orthorhombic magnesium metagermanate (MgGeO3) in Ibca; r²SCAN, averaged at 300 K; mean hole effective mass m_h* 7.92 mₑ
triclinic K6CuSi2O8 in P-1; r2SCAN; crystal density 2.78 g/cm3; E_compound − E_competing phases -7 meV per atom; cohesive energy E_c 4.60 eV per atom
cubic Rb2NaYI6 in Fm-3m; r²SCAN+rVV10; computed band gap 3.52 eV
orthorhombic VWB in Cmcm; PBE; crystal density 11.81 g/cm3; E_compound − E_competing phases 55 meV per atom; cohesive energy E_c 7.19 eV per atom; N(E_F) 0.36 per eV per atom
monoclinic LiBe2BS4 in Pc; r2SCAN; computed minimum vertical gap between the valence and conduction bands 3.63 eV
cubic perovskite PbMoO3; PBE; density of states within about 0.2 eV of the Fermi energy 0.426 states/eV per atom; G_VRH 48.87 GPa; Young's modulus E in the Hill approximation 134.8 GPa; elastic constant C11 292.1 GPa; elastic constant C12 133.0 GPa; elastic constant C44 34.87 GPa
hexagonal tungsten disulfide (WS2) in P6_3/mmc; HSE06+D3; computed minimum vertical gap between the valence and conduction bands 2.40 eV; computed energy gap including spin-orbit interaction 1.24 eV; crystal density 8.19 g/cm3; E_compound − E_competing phases -911 meV per atom; vs experimental value: smallest direct gap = 2.0 eV (300 K, A exciton transition energy, exciton binding not added), band gap = 1.4 eV (layered van der Waals crystal, 300 K, ionic liquid-gated ambipolar transistor transfer curves), density = 7.5 g/cm³ (C7)
γ-titanium monohydride in P4_2/mmc; r2SCAN; min. optical phonon freq. 206 cm-1; maximum phonon frequency ω_max at the Gamma point (no NAC) 1446 cm-1; vibrational frequency of H with all other atoms fixed 1336 cm-1